Crystal & Symmetry & System & Method & Remark & Result & measured \\
\hline
Ca2NiN2 & I4/mmm & at 600 K & r2SCAN & - & 100 × F_cubic/F_harmonic at classical thermal displacements 27; % of heat-carrying phonon scattering from 4ph processes 14; percent of lattice heat conduction due to interband phonon tunneling 4 & - \\
VSSe & P3m1, no. 156 & with the lattice vectors of HfSSe & HSE06+D3(BJ) & - & net magnetic moment μ 0.37 μB/atom & - \\
SrFe2PN & Cmcm, no. 63 & - & r2SCAN & - & K_0 108 GPa & - \\
TiZn2Ga & P4/mmm & - & HSE12s+SOC & - & computed energy band gap 0.00 eV & - \\
SrMoO3 (strontium molybdenum oxide) & P6_3/mmc, no. 194 & - & r2SCAN & - & computed energy band gap 0.00 eV & - \\
CoCr2Se4 & C2/m & +1.5% biaxial strain in the (001) plane & vdW-DF-C09 & - & N(E) within ~0.2 eV of E_F 0.418 states/eV per atom; spin polarization near the Fermi level 62.69 %; largest single-site spin moment (m_max) 3.078 μB & - \\
Ti4Co5In intermetallic & P4/mmm, no. 123 & - & r2SCAN & - & absorptive part ε_2 of the interband dielectric function averaged from 800 to 2500 nm 20 & - \\
tungsten ditelluride (001)/rhombohedral indium monoselenide (0001) interface & - & - & r²SCAN+rVV10 & - & closest atomic contact across the interface 3.79 Å; interface dipole Δ -0.107 eV & - \\
Hf6FeZn2 intermetallic & P-62m, no. 189 & - & r2SCAN & - & net magnetic moment μ 0.00 μB/atom & - \\
MgLuAlO4 (magnesium lutetium aluminum oxide) & Imma, no. 74 & uniaxial [010] strain of +2% & HSE06+BSE & - & refractive index at 589 nm including excitonic effects 1.911 & - \\
ScPdCuZn intermetallic & F-43m, no. 216 & - & LAK & - & ΔE_f -0.45 eV per atom & - \\
LiCa2InGe2 & Pnma & - & r²SCAN + spin-orbit coupling & - & valence-band spin splitting Δ_v 0.00 meV; valence-band spin-splitting coefficient α 0.00 eV Å; conduction-band spin splitting Δ_c 0.00 meV; conduction-band spin-splitting coefficient α 0.00 eV Å & - \\
a-C:H (36 at.% H, 2.627 g/cm3) & - & - & r²SCAN+rVV10 & a learned potential made the glass; the glass is under strong stress & phonon heat capacity C_v(100 K) in the harmonic approximation 0.0823 kJ/(kg K); phonon heat capacity C_v(150 K) in the harmonic approximation 0.209 kJ/(kg K); phonon heat capacity C_v(200 K) in the harmonic approximation 0.370 kJ/(kg K); phonon heat capacity C_v(250 K) in the harmonic approximation 0.553 kJ/(kg K); phonon heat capacity C_v(300 K) in the harmonic approximation 0.748 kJ/(kg K); phonon heat capacity C_v(400 K) in the harmonic approximation 1.13 kJ/(kg K) & - \\
SnSiP2 & I-42d, no. 122 & - & r2SCAN & - & lowest zone-centre optic mode frequency (negative when imaginary) 60.27 1/cm & - \\
Y2ZrO5 (yttrium zirconium oxide) & Pnma, no. 62 & for T = 600 K & r2SCAN & - & lattice thermal conductivity 3.6 W/m-K; lattice thermal conductivity κ_pure of isotopically pure material 3.7 W/m-K; κ_L at 100 nm grain size 3.1 W/m-K; lattice thermal diffusivity (D_lat) 1.1 mm²/s; constant-volume volumetric heat capacity ρc_v 3.29 MJ/(m³ K); heat-capacity-weighted mean anharmonic linewidth relative to frequency (%) 4.2 & - \\
TiSe (titanium selenide) & P-6m2, no. 187 & - & r2SCAN & - & average Ti Bader charge 1.29 e; average Se Bader charge -1.29 e & - \\
Ba2Cu3Zn intermetallic & Fmmm, no. 69 & - & r2SCAN & - & absorption cross section per particle volume (C_abs/V) for a small sphere immersed in water, 400 to 700 nm 27 μm²/μm³; absorption cross section per particle volume (C_abs/V) for a small sphere immersed in water, 700 to 1350 nm 6.7 μm²/μm³ & - \\
Li2Pd3Be2 intermetallic & I4/mmm, no. 139 & - & r2SCAN & - & atomic volume 12.7 Å3/atom & - \\
KCaCoH6 (potassium calcium cobalt hydride) & F-43m, no. 216 & - & r2SCAN & - & E_hull 0.0 meV atom⁻¹; cohesive energy (E_coh) 2.84 eV per atom; D_calc 2.45 g/cm^3 & - \\
palladium(100)–single-layer palladium diselenide interface & - & - & r²SCAN+rVV10 & - & W_ad (unrelaxed) 1.904 J/m²; vertical separation d_z at the interface 2.019 Å; WF of the contact 5.193 eV; ΔE_vac on adding the sheet -0.230 eV & - \\
Na3Tl3CoO8 & R-3m & - & HSE06 & - & computed energy band gap 1.83 eV & - \\
C12H12Br2CdN4O6 & Fdd2, no. 43 & - & r²SCAN+rVV10 shifted to the HSE06 gap & - & a-axis refractive index at 589 nm 1.91; refractive index n_b at 589 nm 2.25; refractive index n in the crystallographic c direction at λ = 589 nm 1.79 & - \\
orthorhombic WP & - & +4.5% (001) biaxial strain & WC & - & computed energy band gap 0.00 eV & unstrained WP (Pnma): band gap 0 eV (a metal, no gap) \\
ScAu2 & I4/mmm & - & PBEsol + spin-orbit coupling & - & phonon energy ħω below which 50% of the resistivity ρ(77 K) arises 9.5 meV & - \\
diamond-cubic Ge & - & diffusion of interstitial N, q=-1 & r2SCAN & At the lowest form or the saddle a carrier is only weakly bound, and spreads over much of the supercell & E_mig for diffusion in three dimensions 0.64 eV & - \\
U3Ni4Si4 (uranium nickel silicide) & Immm, no. 71 & (011) surface, top layer Ni, then Si & r2SCAN & - & work function Φ 4.16 eV & - \\
Ba2Fe2O5 (barium iron oxide) & P4/mmm, no. 123 & - & r²SCAN+U & - & elastic tensor component C11 188 GPa; elastic tensor component C12 145 GPa; elastic tensor component C13 70.2 GPa; elastic tensor component C33 197 GPa; elastic tensor component C44 65.1 GPa; elastic tensor component C66 112 GPa & - \\
Na3Ni(AsO4)(CO3) & P21/m & - & r²SCAN+U shifted to the HSE06 gap & - & absorption threshold for vertical transitions at α = 1 μm⁻¹ 5.61 eV; computed E_onset − E_g 0.40 eV; absorption threshold for vertical transitions at α = 10 μm⁻¹ 5.81 eV; α at 589 nm (direct transitions only) 0.00 per μm; maximum theoretical PV efficiency for a 0.5-micrometer-thick absorber (direct absorption only) 0.0 % & - \\
AgIn(SO4)2 & R-3 & - & r2SCAN & - & modulus of rigidity 24.4 GPa; Young's modulus 61.9 GPa; Poisson's ratio 0.27; D_calc 4.67 g/cm^3; bulk modulus 40.5 GPa; universal anisotropy index (5G_V/G_R + K_V/K_R − 6) 0.75 & - \\
La2CdCoO6 (lanthanum cadmium cobalt oxide) & R-3, no. 148 & - & r²SCAN+U & - & in-plane (ab) hole effective mass 3.9 m₀; c-axis hole effective mass 2.9 m₀ & - \\
BaW6O18 (barium tungsten oxide) & C2/m, no. 12 & - & r²SCAN+U & - & ΔE_f -2.33 eV per atom & - \\
PdAl2 & Fm-3m & - & r2SCAN & - & lightness in the CIE L*a*b* color space 94; CIELAB a* -10; b* value 35; C* 37 & - \\